Computed values

- cubic LiPdH3 in Pm-3m: PBEsol calculated density 4.64 g/cm3, total DOS at the Fermi energy 0.11 per eV per atom
- rhombohedral Mo3Te2Br2 in R3: a learned potential, quasi-harmonic to first order, on a structure that the potential relaxed and DFT didn't orientationally averaged coefficient of linear thermal expansion α at 300 K from a machine-learned interatomic potential 10.7 ppm/K, average coefficient of linear thermal expansion between 300 and 1000 K from a machine-learned interatomic potential 11.1 ppm/K, thermodynamic Grüneisen parameter at 300 K computed with a machine-learned interatomic potential 0.76, thermal pressure coefficient αK_T at 300 K (MLIP) 1.20 MPa/K, linear thermal expansion coefficient along the a axis at 300 K from a machine-learning potential 11.0 ppm/K, MLIP-predicted axial thermal expansion coefficient α_b at 300 K 11.0 ppm/K
- tetragonal LiHg2GaS4 in I-42m: r2SCAN formation energy -0.70 eV per atom
- orthorhombic BaHgS2 in Pmc21: r2SCAN+rVV10 average volume per atom 27.8 Å3/atom; vs lab value: volume = 27.86 Å³/atom (296 K, diffraction)
- Ga-I, under biaxial strain of -4.5% in the (001) plane: PET-OMAD-S (machine-learned potential) lowest optical phonon frequency at Γ (imaginary shown as negative) 76.57 1/cm
- CoCrO2(OH)2 in Pmc21: r2SCAN maximum local magnetic moment 2.37 Bohr magnetons, magnetization 0.00 T, ferromagnetic stabilization energy relative to the lowest competing magnetic order -21 meV per magnetic atom
- tetragonal Rb3NbO8 in I-42m: PBEsol average volume per atom 16.5 Å3/atom
- cubic Cs2CdTcCl6 in Fm-3m: r2SCAN calculated density 3.91 g/cm3, formation energy with respect to competing phases 128 meV atom⁻¹, cohesive energy E_c 3.20 eV per atom